Calculated properties

Ge3Te2Se (space group C2/m) / r²SCAN+rVV10 shifted to the HSE06 gap / refractive index at long wavelengths 7.72 / electronic permittivity 59.6 / refractive index at 589 nm 4.32 / birefringence at long wavelengths 0.065 / birefringence at 589 nm 0.385 / onset of direct absorption at 1 per μm 0.49 eV
tetragonal S4V5 (space group I4/m), uniaxial strain ∥ [001]: +0.5% / PET-OMAD-S (machine-learned potential) / volume 13.6 Å³/atom; vs measured: unstrained S4V5 (I4/m): volume = 14.47 Å³/atom (diffraction)
hexagonal Al11InO17 (space group P6_3/mmc) / r²SCAN shifted to the HSE06 gap / onset of direct absorption at 1 per μm 4.80 eV / theoretical onset above band gap 0.06 eV / onset of direct absorption at 10 per μm 4.82 eV / direct absorption at 589 nm 0.00 per μm / efficiency of an ideal solar cell 0.5 μm thick by direct absorption 0.0 %
P213 RhSi(100) on I23 Bi12SiO20(100) / r²SCAN+rVV10 / shortest distance across 1.73 Å / interface dipole 0.43 eV
tetragonal N2TiZn (space group I-42d) / optB88-vdW (remark: doubtful: it includes the strain energy of another functional's geometry) / formation energy -1.03 eV/atom
rhombohedral C5CrNb2Ta2 (space group R-3m) / r²SCAN+rVV10 / density of states within about 0.4 eV of the Fermi level 0.293 states/eV per atom / spin polarisation near the Fermi level -0.03 % / largest spin moment on one atom 2.259 μB
Rb2CuICl3 (space group Aea2) / r²SCAN+U+rVV10 / quadrupole coupling size (I) 644 MHz / highest NQR line (I) 192 MHz
cubic Cl6PtTl2 (space group Fm-3m) / r²SCAN+rVV10 (remark: without LO-TO splitting) / highest zone-center phonon frequency 350 cm-1
ZrO2, N migration by the interstitial mechanism, monoclinic, charge +3 / RPA+ on HSE06's orbitals (remark: this method missed its lab check) / migration barrier (within the (1 0 0) plane) 1.78 eV
tetragonal Mn5Sn7(101) (space group I4mm) / r2SCAN / surface energy 0.71 J/m2
monoclinic NiSeO3·2H2O (space group P2_1/c) / HSE06 / sizes of the largest moments within atomic spheres (Ni) 1.73 μB
tetragonal As2Si2TaTi (space group P4mm) / r2SCAN (remark: metallic, and in good metals electrons carry most of the heat) / electronic thermal conductivity by Wiedemann Franz at 300 K 29 W/(m K) / bulk over shear modulus 1.48 / longitudinal sound speed 6.17 km/s / transverse sound speed 3.68 km/s / mean sound speed 4.07 km/s / Debye temperature 483 K / minimum lattice thermal conductivity 1.2 W/(m K)
LaMgSn6 (space group P4/mmm) / r2SCAN / states at the Fermi level 0.49 per eV per atom
tetragonal La3NZn (space group P4/mbm) / r²SCAN+rVV10 / quadrupole coupling size (N) 0.165 MHz / highest NQR line (N) 0.124 MHz
monoclinic C3Hf4S3Ti2 (space group C2/c) / r2SCAN / states at the Fermi level per eV per atom of its element (Hf 5d) 0.25 / states at the Fermi level per eV per atom of its element (Ti 3d) 0.53 / states at the Fermi level per eV per atom of its element (C 2p) 0.026 / states at the Fermi level per eV per atom of its element (S 3p) 0.025
cubic NbO3Sr / r2SCAN / volume 13.2 Å³/atom; vs measured: NbO3Sr (Pnma): volume = 13.07 Å³/atom (diffraction)
tetragonal Au4In3Sb (space group I4/mmm) / PET-OMat-S (machine-learned potential) / volume 23.8 Å³/atom
tetragonal AsTa (space group I4_1md), uniaxial strain ∥ [001]: +0.5% / r²SCAN+SOC / energy relative to the unstrained cell 0.246 meV/atom / uniaxial stress, positive in tension 0.944 GPa
cubic AlCa12Zn6 (space group Im-3) / r2SCAN / formation energy -0.17 eV/atom
rhombohedral FeFrO8Se2 (space group R-3) / r²SCAN+U shifted to the HSE06 gap / onset of direct absorption at 1 per μm 4.05 eV / theoretical onset above band gap 0.05 eV / onset of direct absorption at 10 per μm 4.30 eV / direct absorption at 589 nm 0.00 per μm / efficiency of an ideal solar cell 0.5 μm thick by direct absorption 0.0 %
monoclinic Be2CdF8Rb (space group C2/m) / r2SCAN / electron density of states mass 18 m_e / effective density of conduction states at 300 K 1.9e+21 per cm³ / hole mass 3.3 m_e / hole density of states mass 5.7 m_e / effective density of valence states at 300 K 3.4e+20 per cm³ / distance to the next valence band of its spin 0.04 eV
Ca6Te5Se (space group C2/m), (131) surface, ending in Ca6Te5Se over Ca6Te5Se / r²SCAN+rVV10 / surface energy 0.47 J/m2
monoclinic Al2MgSe2Te2 (space group C2) / r²SCAN+rVV10 and r²SCAN (remark: signs depend on the cell's orientation) / piezoelectric stress coefficient (e14) 0.00 C/m² / piezoelectric stress coefficient (e16) 0.13 C/m² / piezoelectric stress coefficient (e21) 0.21 C/m² / piezoelectric stress coefficient (e22) -0.04 C/m² / piezoelectric stress coefficient (e23) -0.14 C/m² / piezoelectric stress coefficient (e25) 0.03 C/m²
Ni4B3 (space group Pnma), on the r2SCAN structure / RPA / formation energy -0.19 eV/atom; vs measured: formation enthalpy = -179.1 kJ/mol, or -0.2652 eV/atom (orthorhombic, 298 K)